Computed values

| Compound | Symmetry | Case | Functional | Remark | Result | lab value |
|---|---|---|---|---|---|---|
| InAl2As2Sb | P3m1 | neutral Sb vacancy (next to 1 Al and 3 In), 48-atom cell | SCAN+rVV10 | - | M_tot per cell 0.942 μ_B; maximum spin magnetic moment on a single atom 0.068 μ_B | - |
| B₄BaRu₄ | No. 86 | - | r2SCAN | - | average Bader volume of Ba 21.4 Å3; average Bader volume of Ru 15.3 Å3; average Bader volume of B 8.8 Å3 | - |
| Rb3NpCl7 | Cm | - | r2SCAN+rVV10 shifted to the HSE06 gap | - | long-wavelength refractive index 1.67; high-frequency dielectric constant 2.79; real refractive index (589 nm) 1.71; long-wavelength birefringence 0.034; Δn(589 nm) 0.049; Abbe value 21 | - |
| AgAu₂Cu | No. 123 | - | r2SCAN | - | λ_dip (reflectance) 440 nm; reflectivity at the dip wavelength 41 % | - |
| ferroelectric orthorhombic HfO₂ | - | (Oᵢ–Si_{Hf}) defect complex | r2SCAN | - | (2+/+) level relative to the valence band maximum 0.11 eV; (+/0) level relative to the valence band maximum 0.52 eV; (0/2−) level relative to the valence band maximum 1.43 eV | - |
| LaCrB4 | Pbam | - | r2SCAN | - | B 2p orbital occupancy per atom 2.5; boron 2p band centre (filled states only, Fermi level at zero) -4.00 eV | - |
| F₆HfSn | No. 12 | - | r2SCAN | - | density of states effective mass for electrons 1.7 m0; effective density of states in the conduction band at 300 K 5.4e+19 cm^-3; spacing of the two lowest CBs 0.35 eV; hole effective mass mp* 0.91 m0; hole density-of-states effective mass 1.8 m0; Nv at 300 K 6.3e+19 cm^-3 | - |
| beta-Ga₂O₃ | - | (Si_{Ga}–C_{O}) defect complex | HSE06 | - | net magnetic moment of the defect with charge +1 0 μ_B; net magnetic moment of the defect with charge 0 1 μ_B; net magnetic moment of the defect with charge -1 0 μ_B | - |
| Cs2P3 | Fmmm | - | HSE06+SOC | - | intrinsic carrier concentration ni at T = 900 K 3.2e+16 cm^-3 | - |
| Ge4Te5 | P-3m1 | - | r2SCAN+D4 | - | volume per atom 27.4 Å^3/atom | - |
| Ge₂Te₄Zr₅ | No. 166 | - | r2SCAN+D4 | - | crystal density 6.83 g/cc; energy above the convex hull of competing phases 54 meV/atom; electronic density of states at the Fermi level N(EF) 0.60 per eV per atom | - |
| orthorhombic O₆Ta₂Zn | - | Mn_{Zn} | r2SCAN with HSE06 band edges | - | (3+/2+) level relative to the valence band maximum 0.63 eV; (3+/2+) level's depth below the conduction band minimum 4.02 eV; (2+/+) level relative to the valence band maximum 2.18 eV; (2+/+) level's depth below the conduction band minimum 2.47 eV; (+/0) level relative to the valence band maximum 2.53 eV; (+/0) level's depth below the conduction band minimum 2.12 eV | - |
| RbTl2ScF6 | P21/c | - | HSE06 | - | theoretical min. direct gap 5.74 eV; theoretical band-gap energy (incl. SOC) 5.54 eV; theoretical min. direct gap (incl. SOC) 5.54 eV | - |
| O₃Rh₂(II) | - | - | r2SCAN | - | density of states effective mass for electrons 2.5 m0; effective density of states in the conduction band at 300 K 1e+20 cm^-3; spacing of the two lowest CBs 0.00 eV; hole effective mass mp* 3.1 m0; hole density-of-states effective mass 4.3 m0; Nv at 300 K 2.2e+20 cm^-3 | - |
| HfPd₂Si₂ | No. 139 | - | HSE06 | - | theoretical Eg 0.00 eV | - |
| EuFrTe₃Zn | No. 63 | - | r2SCAN+rVV10 | - | Eu 5d partial density of states at the Fermi level per eV per Eu atom 0.061; Eu 4f partial density of states at the Fermi level per eV per Eu atom 1.63; Zn 3d partial density of states at the Fermi level per eV per Zn atom 0.012; Te 5s partial density of states at the Fermi level per eV per Te atom 0.002; Te 5p partial density of states at the Fermi level per eV per Te atom 0.45 | - |
| orthorhombic CoTe2 | Pnnm | - | r2SCAN | - | interband ε2 at 3 eV 15; interband ε2 at 5 eV 6.2 | - |
| Pt₃TaTi₂ | No. 74 | - | r2SCAN | - | rigidity modulus 106 GPa; elastic modulus (E) 275 GPa; Poisson ratio 0.30; crystal density 15.3 g/cc; bulk modulus of elasticity 226 GPa; universal anisotropy factor AU 0.96 | - |
| InOSc₃ | No. 8 | - | r2SCAN | - | saturation magnetization 0.039 T; spin polarization at the Fermi level -21 % | - |
| SrPtO3 | Cmcm | at 600 K | r2SCAN | - | cubic force at classical thermal amplitudes (% of harmonic) 20; four-phonon percentage of the total scattering rate of heat-carrying phonons 10; percentage contribution of tunneling to thermal conductivity 2 | - |
| Ag₂BeGeSe₄ | No. 82 | - | r2SCAN | - | elastic constant C11 83.5 GPa; elastic constant C12 51.8 GPa; elastic constant C13 50.5 GPa; elastic constant C33 67.0 GPa; elastic constant C44 20.0 GPa; elastic constant C66 30.4 GPa | - |
| C₆H₄Cl₂N₂NiS | No. 51 | - | HSE06 | - | high-frequency dielectric constant 3.37; refr. index 1.84; double refraction 0.267; R (below Eg) 0.087; electronic polarizability αe 20.4 Å³ per formula unit | - |
| CoGd₂I₂Si | No. 156 | - | r2SCAN+rVV10 | - | Gd 5d partial density of states at the Fermi level per eV per Gd atom 0.23; Gd 4f partial density of states at the Fermi level per eV per Gd atom 0.016; Co 3d partial density of states at the Fermi level per eV per Co atom 0.82; Si 3p partial density of states at the Fermi level per eV per Si atom 0.27; I 5p partial density of states at the Fermi level per eV per I atom 0.027 | - |
| Al₄CoIn | No. 51 | - | r2SCAN | - | nearest-neighbour Co–Al distance 2.35 Å; nearest-neighbour Co–In distance 2.57 Å | - |
| C₁₈H₁₀Cl₂O₂S₂ | No. 2 | under an applied pressure of 1.5 GPa | rVV10 | - | volume per atom 10.2 Å^3/atom | C18H10Cl2O2S2 (P-1) at ambient pressure: volume = 11.20 Å³/atom (130 K, diffraction) |
| CdC₇H₂O₆·3H₂O | No. 1 | - | r2SCAN | - | VB1–VB2 splitting 0.14 eV | - |
| Ag₂Au₉Pt | No. 123 | - | r2SCAN | - | colour parameter L* 82; redness (a*) 4; CIELAB b* (+ yellow, − blue) 10; chroma in the CIE L*a*b* colour space 11 | - |
| Na₂PmPuTe₄ | No. 10 | - | r2SCAN+rVV10 shifted to the HSE06 gap | 4f levels left out | theoretical absorption onset energy minus bandgap 0.20 eV; direct absorption edge (α = 10 μm⁻¹) 2.59 eV; α_dir(589 nm) 4.3 per μm; ideal solar cell efficiency for a 0.5 μm thick absorber with direct absorption only 22.1 % | - |
| YCd2SbO6 | R3 | neutral Sb vacancy, 40-atom cell, from the pure elements | PBEsol | - | ΔEf 13.57 eV | - |
| Mn3Cr2Ti(PO4)6 | P1 | - | r2SCAN+U | - | incompressibility 138 GPa | - |
| Ca₂Rh₄Sb₃Sn | No. 115 | - | r2SCAN | - | elastic constant C11 140 GPa; elastic constant C12 78.5 GPa; elastic constant C13 100 GPa; elastic constant C33 169 GPa; elastic constant C44 34.3 GPa; elastic constant C66 30.8 GPa | - |
| SeTa₂Te₂ | No. 12 | - | r2SCAN+rVV10 | - | ρλ product along the least favorable axis 243 ×10⁻¹⁶ Ω m² | - |